DFT results

r2SCAN+rVV10 gives Np2Rb3Se6Zr in C2/m, No. 12 a magnetisation of 0.29 T and a spin polarisation at Fermi level of 100 %.
r2SCAN+rVV10 gives C2H14N6O6P2Zn in Fdd2, No. 43 a bulk modulus of 31 GPa.
r2SCAN gives Pt7Sr2 in R-3m, No. 166 a calculated band gap with spin-orbit coupling of 0.00 eV.
r2SCAN gives LuRhO3 in Pnma an elastic constant (C44) of 39.8 GPa, an elastic constant (C55) of 134 GPa and an elastic constant (C66) of 81.2 GPa.
r2SCAN+U predicts that InMoO6Sr2 in P21/c, No. 14 has a gap slope with pressure of -6.8 meV/GPa, a calculated gap slope with log volume of 1.06 eV, a calculated least direct gap slope with log volume of 1.15 eV, a log moment slope with log volume of 0.28 and a hydrostatic bulk modulus of 156 GPa.
r2SCAN predicts that fcc Pt has a zero point swelling of 0.24 % of volume, a volume at 300 K of 15.43 Å³/atom, a density at 300 K of 20.99 g/cm³, a static bulk modulus of 270 GPa, a bulk modulus at 0 K of 267 GPa and a bulk modulus at 300 K of 258 GPa. In the lab, it shows a volume of 15.08 Å³/atom (diffraction), a density of 21450 kg/m³ (cubic, 293 K) and a bulk modulus of 277 GPa (isothermal).
r2SCAN predicts that ScIr2Si2 in I4/mmm has a field gradient Vzz (Sc) of -1.51 ×10²¹ V/m², a field gradient's asymmetry (Sc) of 0.00, a quadrupole coupling size (Sc) of 8.02 MHz, a highest NQR line (Sc) of 1.72 MHz, a field gradient Vzz (Si) of -0.76 ×10²¹ V/m² and a field gradient's asymmetry (Si) of 0.00.
r2SCAN gives N2O2ReSiZn in P-4m2, No. 115 a bulk modulus of 245 GPa.
the Boltzmann equation for a metal (r2SCAN, scaled by Ziman's formula, with PBEsol's spin-orbit correction) predicts that NaSc2Te4 in P2/m, No. 10 (spin-orbit: if heavy) has a phonon-limited resistivity at 77 K by Ziman's formula in r2SCAN, with any correction for spin-orbit coupling of 12.74 μΩ cm.
r2SCAN gives Pd3TiZr2 in Imma, No. 74 a states at the Fermi level per eV per atom of its element (Zr 4d) of 1.10, a states at the Fermi level per eV per atom of its element (Ti 3d) of 1.08 and a states at the Fermi level per eV per atom of its element (Pd 4d) of 0.25.
r2SCAN+U gives Ba4FeO8Ta in Cmmm, No. 65 a rms displacement along one axis at 298 K (Ba) of 0.081 Å, a rms displacement along one axis at 298 K (Fe) of 0.071 Å, a rms displacement along one axis at 298 K (Ta) of 0.059 Å and a rms displacement along one axis at 298 K (O) of 0.090 Å.
r2SCAN gives a (0001) slab of Re3WZr2 in R-3, No. 148 a surface energy of 3.04 J/m2.
r2SCAN+rVV10 predicts that Bi2Mg in P4/nmm, No. 129 has a plasma frequency of 4.59 eV, a rms Fermi velocity of 8.70 ×10⁵ m/s, a resistivity times mean free path of 22.6 ×10⁻¹⁶ Ω m², a lowest plasma frequency of 1.23 eV, a highest plasma frequency of 5.56 eV and a resistivity times mean free path along best axis of 15.7 ×10⁻¹⁶ Ω m².
r2SCAN gives Zr2GeC MAX phase in P63/mmc a mean Bader charge (Zr) of 1.68 e, a mean Bader charge (Ge) of -1.17 e and a mean Bader charge (C) of -2.18 e.
r2SCAN+rVV10 predicts that Hg2GeS in R3m has a field gradient Vzz (Ge) of -9.46 ×10²¹ V/m², a field gradient's asymmetry (Ge) of 0.00, a quadrupole coupling size (Ge) of 44.8 MHz, a highest NQR line (Ge) of 7.47 MHz, a field gradient Vzz (S) of -1.64 ×10²¹ V/m² and a field gradient's asymmetry (S) of 0.01.
r2SCAN+rVV10 with HSE06 band edges predicts that Im-3m V(110) on R3m GeTe(11-20) (remark: this method failed a lab check: a barrier's change between two metals on one substrate) has an electron barrier of 0.185 eV.
r2SCAN+rVV10 gives Br6LaLi2Na in R3, No. 146 a hole mass (in the ab plane) of 8.2 m_e and a hole mass (along c) of 2.2 m_e.
r2SCAN gives CoInSn3 in C2/m, No. 12 a volume of 22.3 Å³/atom.
r2SCAN predicts that Pd8Sn2Te in I4/mmm has a colour CIELAB (L*) of 82, a colour CIELAB (a*) of 1, a colour CIELAB (b*) of 5 and a colour CIELAB (C*) of 5.
r2SCAN gives BiCd2O6Y in R3, No. 146 a lowest optical phonon at the zone centre (negative if imaginary) of 92.84 cm⁻¹, a mean electronic relative permittivity of 4.766 and a long-wavelength refractive index (mean over directions) of 2.183.
r2SCAN+rVV10 predicts that HgPoRb2S in P21/m, No. 11 has an energy above hull of 15 meV/atom, a cohesive energy of 2.46 eV/atom, a density of 5.20 g/cm³ and a formation energy with spin-orbit coupling of -0.858 eV/atom.
HSE06 gives YbBiBr6 in R3 a calculated least direct gap of 2.22 eV.
r2SCAN shifted to the HSE06 gap predicts that ClF2Gd in Cmcm, No. 63 has a refractive index at 589 nm (along a) of 1.72, a refractive index at 589 nm (along b) of 1.75 and a refractive index at 589 nm (along c) of 1.66.
r2SCAN gives a (011) slab of B4Ta3 in Immm, No. 71 (terminated by B over B and B and, on the other side, terminated by Ta over Ta and Ta) a mean surface energy of 3.70 J/m² and a mean tensile surface stress averaged over directions of 3.0 N/m.